[PBE] CsCl-type PdBe: volume = 11.3 Å³ per atom; vs measured: volume 11.13 Å³/atom (diffraction)
[r²SCAN0] Cs₂ZrF₆ (space group Fm3̄m): volume = 21.8 Å³ per atom; vs measured: Cs2ZrF6 (P-3m1): volume 19.81 Å³/atom (diffraction)
[MACE-MPA-0 (machine-learned potential)] AgRhO₂ (space group R3̄m): volume = 12.7 Å³ per atom
[r²SCAN] Nb₆B₂C (space group P3̄1m): volume = 14.7 Å³ per atom